- Mo₂B (dimolybdenum boride) (space group P3̄1m): PBEsol+DMFT coefficient of the T-linear term in the electronic heat capacity 3.759 mJ/(mol K²); vs experimental value: Mo2B (I4/mcm): Sommerfeld coefficient 8.52 mJ/(mol K²)
- LiCaUF₈ (space group I4̄): r2SCAN+U Cv (T = 50 K) 45 J/(mol K), Cv (T = 100 K) 111 J/(mol K), Cv (T = 200 K) 198 J/(mol K), Cv (T = 298 K) 233 J/(mol K), Cv (T = 600 K) 263 J/(mol K), Cv (T = 1000 K) 271 J/(mol K)
- TiMnGa (space group P6₃/mmc): DFT-r2SCAN energy above the convex hull 0.0 meV per atom, cohesion energy 4.01 eV atom⁻¹, DOS at EF 0.36 per eV per atom, bare Sommerfeld coefficient 2.55 mJ/(mol K²), crystallographic density Dx 6.35 g/cm³
- NbIr (space group P4/mmm): PBEsol+DMFT coefficient of the T-linear term in the electronic heat capacity 3.976 mJ/(mol K²)
- YAg (space group Pnma): DFT-r2SCAN energy above the convex hull 21 meV per atom, cohesion energy 3.80 eV atom⁻¹, DOS at EF 0.77 per eV per atom, bare Sommerfeld coefficient 3.64 mJ/(mol K²), crystallographic density Dx 6.61 g/cm³
- SrRh₂As₂ (space group I4/mmm), (100) slab, 4.0 Å thin film: PBEsol+DMFT coefficient of the T-linear term in the electronic heat capacity 17.730 mJ/(mol K²)
- A15 Ti3Ir (space group Pm-3n): PBEsol+DMFT coefficient of the T-linear term in the electronic heat capacity 17.200 mJ/(mol K²); vs experimental value: Sommerfeld coefficient 22.48 mJ/(mol K²) (from the heat capacity, on a polycrystal)
- Ni₅Ag₃ (space group Fmmm): PBEsol+DMFT coefficient of the T-linear term in the electronic heat capacity 115.36 mJ/(mol K²)
- Sc₆Ni₁₆Si₇ G-phase: DFT-r2SCAN energy above the convex hull 0.0 meV per atom, cohesion energy 5.29 eV atom⁻¹, DOS at EF 0.66 per eV per atom, bare Sommerfeld coefficient 45.0 mJ/(mol K²), crystallographic density Dx 6.38 g/cm³
- InNbO4 (space group C2/m): DFT-r2SCAN vibrational entropy at 50 K 7.8 J/(mol K), vibrational entropy at 100 K 30.0 J/(mol K), vibrational entropy at 200 K 79.2 J/(mol K), vibrational entropy at 298 K 120.6 J/(mol K), vibrational entropy at 600 K 210.0 J/(mol K), vibrational entropy at 1000 K 282.6 J/(mol K)
- CsRb₃Rh₂Sb₄ (space group Amm2): PBEsol+DMFT coefficient of the T-linear term in the electronic heat capacity 11.44 mJ/(mol K²)
- Pt₂Sn₅ (space group R3̄m): DFT-r2SCAN energy above the convex hull 67 meV per atom, cohesion energy 4.26 eV atom⁻¹, DOS at EF 0.36 per eV per atom, bare Sommerfeld coefficient 5.88 mJ/(mol K²), crystallographic density Dx 9.82 g/cm³, SOC-corrected formation energy -0.286 eV atom⁻¹
- SrLaCu₃ (space group Cmcm): DFT-r2SCAN energy above the convex hull 34 meV per atom, cohesion energy 3.59 eV atom⁻¹, DOS at EF 0.68 per eV per atom, bare Sommerfeld coefficient 8.00 mJ/(mol K²), crystallographic density Dx 5.72 g/cm³
- AuGa with 4/12 substitution of Ga atoms by In: DFT-r2SCAN excess volume relative to the pure elements -2.99 %, ΔHf -0.226 eV/atom, E(compound) − E(competing phases) 0.0032 eV/atom
- LiSr₂PtO₆ (space group P2₁/c): DFT-r2SCAN energy above the convex hull 54 meV per atom, cohesion energy 4.58 eV atom⁻¹, DOS at EF 0.09 per eV per atom, bare Sommerfeld coefficient 2.1 mJ/(mol K²), crystallographic density Dx 6.44 g/cm³, SOC-corrected formation energy -1.803 eV atom⁻¹
- Cu₄AuZn (space group P2₁/m): DFT-r2SCAN energy above the convex hull 9 meV per atom, cohesion energy 3.49 eV atom⁻¹, DOS at EF 0.27 per eV per atom, bare Sommerfeld coefficient 3.84 mJ/(mol K²), crystallographic density Dx 11.15 g/cm³, SOC-corrected formation energy -0.081 eV atom⁻¹